Crystal; Symmetry; Case; Method; Result; observed
CaAlSi; P63/mmc; (0001) surface; r2SCAN; γ_surf 0.86 J/m²; -
zinc-blende SiGe; F-43m; -2.4% biaxial strain in the (001) plane, other dimensions held; B3LYP; calculated minimum direct band gap 3.543 eV; -
Be; P63/mmc; -; PET-OMat-S (machine-learned potential); cell volume per atom 7.8 Å³/atom; volume = 8.11 Å³/atom (diffraction)
K2O2; P-62m; -; r2SCAN+rVV10; total magnetic moment per atom 0.00 Bohr magnetons per atom; -